Computed values

Li9Cu5Si5 (space group #160)
functional: r²SCAN
reflectance at 532 nm: 30 %
visible light transmittance of a film 10 nm thick: 54 %
polarization contrast in reflectance at 532 nm: 4 points

ZrSnO4 (space group #141)
functional: GGA-PBEsol
remark: doubtful: the cell is unstable against strain in DFT
elastic stiffness constant C11: 291.8 GPa
elastic stiffness constant C12: 96.46 GPa
elastic stiffness constant C13: 129.6 GPa
elastic stiffness constant C33: 393.0 GPa
elastic stiffness constant C44: 57.60 GPa

Ga2TeSe (space group #164), isolated sheet, layer count 2
functional: PET-MAD-S 1.6+D3(BJ) (machine-learned potential)
energy of cleavage: 0.30 J m-2

C15 YRh2
functional: r²SCAN
flat-surface absorptance averaged over the solar spectrum: 33 %
plasmonic figure of merit −ε′/ε″ at 250 nm: 0.29
reflectance at 250 nm: 46 %
visible light transmittance of a film 10 nm thick: 19 %
polarization contrast in reflectance at 250 nm: 0 points

FeO(OH) (space group #43)
functional: r²SCAN
enthalpy of formation: -1.42 eV per atom
experiment: FeO(OH) (Pnma): formation enthalpy -560.8 kJ/mol (powder, 298.15 K, acid-solution calorimetry)

B3 ZnO
functional: GGA-PBEsol
enthalpy of formation: -1.48 eV per atom
experiment: ZnO (zincite, P63mc): formation enthalpy -83.7 kcal/mol (298 K)

Li6Ba2Au (space group P4mm)
functional: r2SCAN+rVV10
cell volume per atom: 29.1 Å³/atom

InGaBP3 (space group #44)
functional: PET-OMat-S (machine-learned potential)
minimum optical phonon frequency ω_min at the Γ point (imaginary modes negative): 71.08 cm⁻¹

GeSb2Se4 (space group #119), external pressure of 4 GPa
functional: GGA-PBE
cell volume per atom: 25.0 Å³/atom

BaSc2B2O7 (space group #155)
functional: GGA-PBE
static ε_r: 6.8

LiAu (space group #216)
functional: GGA-PBE
cell volume per atom: 26.0 Å³/atom

rock-salt LaP (space group #225), +1.5% strain applied along the [001] axis
functional: r²SCAN
strain energy E_s: 2.924 meV/atom
uniaxial tensile stress (negative in compression): 2.180 GPa

NbSeI3 (space group #15)
functional: r2SCAN+rVV10
cell volume per atom: 33.8 Å³/atom

BaMn2As2 (space group #139), (001) plane strained biaxially by -1%
functional: GGA-PBEsol
cell volume per atom: 20.7 Å³/atom

MgTi5As2O16 (space group #65)
functional: r2SCAN with independent particles and HSE06's gap
IPA optical dielectric constant: 5.11
Abbe number V_d: 19.6
difference in optical absorption threshold between polarizations: 0.19 eV
α(589 nm): 0.00 per μm

B1 ScSb
functional: PET-OMAD-S (machine-learned potential)
enthalpy of formation: -0.99 eV per atom
experiment: formation enthalpy -224 kJ/mol, or -1.161 eV/atom (298 K, direct synthesis calorimetry)

NbRuN (space group #129)
functional: PET-OMat-S (machine-learned potential)
G_Hill: 149.1 GPa
polycrystalline Young's modulus (Hill): 378.5 GPa
elastic stiffness constant C11: 457.9 GPa
elastic stiffness constant C12: 264.4 GPa
elastic stiffness constant C13: 150.5 GPa
elastic stiffness constant C33: 434.1 GPa

CaAu2F12 (space group #115)
functional: r2SCAN+rVV10
ρ_calc: 4.70 g/cc
energy relative to competing phases: 34 meV/atom
E_coh: 3.03 eV per atom

Ti2Ta7Ir11 (space group #123)
functional: GGA-PBE
enthalpy of formation: -0.62 eV per atom

BaAl2O4 (space group P6322)
functional: r²SCAN
ρ_calc: 4.07 g/cc
energy relative to competing phases: -20 meV/atom
E_coh: 6.26 eV per atom
experiment: BaAl2O4 (P63): density 3.99 g/cm³

Sr2Ir3Cu7 (space group #191)
functional: r²SCAN
cell volume per atom: 16.3 Å³/atom

Ba6(S3)(SH)2SF6 (space group P1)
functional: r2SCAN+rVV10
magnetic moment per atom: 0.00 Bohr magnetons per atom

(Ca, O) pair in the Al13Ga23N36 host
functional: VASP (PBE+U)
energy of the defect level above the VB edge: 0.4571 eV
common logarithm of the hole capture coefficient C_h: -6.79 cm³/s
peak temperature in deep level transient spectroscopy: 220 K
E_em: 3.02 eV

LaFeRuSi2 (space group #119)
functional: r²SCAN
cell volume per atom: 17.4 Å³/atom